First-principles data

crystal & space group & case & functional & result \\
\hline
terbium nickel phosphide (TbNi₂P₂) & No. 139 & pH: 7 & a Pourbaix diagram (r²SCAN, with tabulated energies of ions and oxides) & Pourbaix decomposition energy at pH 7 and 0 V 1.26 eV atom⁻¹; mole fraction of constituent elements other than O and H leached or evolved as gas at 0 V, pH 7 20 %; Pilling–Bedworth ratio for the O-containing solids formed at pH 7 and 0 V 1.0 \\
LaRe4Al8 & I4/mmm & pH: 7 & a Pourbaix diagram (r²SCAN, with tabulated energies of ions and oxides) & Pourbaix decomposition energy at pH 7 and 0 V 2.90 eV atom⁻¹; mole fraction of constituent elements other than O and H leached or evolved as gas at 0 V, pH 7 8 % \\